Q: What volume of the unit cell has been measured for GdCo5 (P6/mmm, Z = 1)?
A: 84.58 Å³, or 14.10 Å³ per atom.

Q: What volume of the unit cell has been measured for Li3Bi (cubic BiF3 type, Fm-3m, Z = 4)?
A: 303.6 Å³, or 18.97 Å³ per atom.

Q: What volume of the unit cell has been measured for Nd2Si2O7 (P212121, 44 atoms per cell, diffraction)?
A: 609.1 Å³, or 13.84 Å³ per atom.

Task: give the experimental result for Mn3SnC (cubic antiperovskite, Pm-3m, Z = 1, 300 K, neutron powder diffraction).
Answer: volume of the unit cell 63.81 Å³, or 12.76 Å³ per atom

Q: What volume of the unit cell has been measured for ZnHgAsHO5 (Pnma, Z = 4, 295 K, diffraction)?
A: 416 Å³, or 11.56 Å³ per atom.

Q: What volume of the unit cell has been measured for HoRhIn (P-62m, 9 atoms per cell, X-ray diffraction)?
A: 186.5 Å³, or 20.72 Å³ per atom.

Task: give the experimental result for RbAu (CsCl type, Pm-3m, 2 atoms per cell).
Answer: volume of the unit cell 69.17 Å³, or 34.59 Å³ per atom

Q: What volume of the unit cell has been measured for La(Sb3Ru)4 (Im-3, 34 atoms per cell)?
A: 797.4 Å³, or 23.45 Å³ per atom.

Task: give the experimental result for CsCl (CsCl type, Pm-3m, 2 atoms per cell).
Answer: volume of the unit cell 69.43 Å³, or 34.71 Å³ per atom

Q: What volume of the unit cell has been measured for MoFe2 (C14, P63/mmc, 12 atoms per cell)?
A: 149.6 Å³, or 12.46 Å³ per atom.

Q: What volume of the unit cell has been measured for Ni3Sn2S2 (R-3m, hexagonal axes, 21 atoms per cell, diffraction)?
A: 339.9 Å³, or 16.19 Å³ per atom.

Q: What volume of the unit cell has been measured for In2ZnSe4 (defect zincblende, MgIn2Te4 type, I-42m, Z = 2)?
A: 373.2 Å³, or 26.66 Å³ per atom.

Task: give the experimental result for Na (Im-3m, 2 atoms per cell, 298 K).
Answer: volume of the unit cell 79.51 Å³, or 39.75 Å³ per atom

Q: What volume of the unit cell has been measured for CH3O3N3 (P43212, Z = 8, 100 K, diffraction)?
A: 765.6 Å³, or 9.57 Å³ per atom.

Q: What volume of the unit cell has been measured for Ce3MnAl24Cu8 (Pm-3m, 36 atoms per cell, diffraction)?
A: 588.5 Å³, or 16.35 Å³ per atom.

Q: What volume of the unit cell has been measured for PrOF (rhombohedral, R-3m, Z = 6, hexagonal axes)?
A: 274 Å³, or 15.22 Å³ per atom.

Task: give the experimental result for InAs (zincblende, F-43m, Z = 4).
Answer: volume of the unit cell 219.9 Å³, or 27.49 Å³ per atom

Q: What volume of the unit cell has been measured for Ba3SiI2 (Fddd, 96 atoms per cell, single crystal, single-crystal X-ray diffraction)?
A: 4176 Å³, or 43.50 Å³ per atom.

Task: give the experimental result for H4C5NClO2 (Pna21, Z = 4, 100 K, diffraction).
Answer: volume of the unit cell 544.2 Å³, or 10.47 Å³ per atom

Task: give the experimental result for LaTiO3 (Pm-3m, 5 atoms per cell, diffraction).
Answer: volume of the unit cell 60.24 Å³, or 12.05 Å³ per atom

Task: give the experimental result for La4Ge3 (I-43d, Z = 4).
Answer: volume of the unit cell 819.1 Å³, or 29.25 Å³ per atom

Q: What volume of the unit cell has been measured for PtAl (FeSi type (B20), P213, 8 atoms per cell)?
A: 115.1 Å³, or 14.38 Å³ per atom.

Q: What volume of the unit cell has been measured for C4H2O (C2/c, Z = 12, 200 K, diffraction)?
A: 850.3 Å³, or 10.12 Å³ per atom.

Q: What volume of the unit cell has been measured for LaPb6ClO7 (C2/m, Z = 4, 293 K, diffraction)?
A: 1242 Å³, or 20.70 Å³ per atom.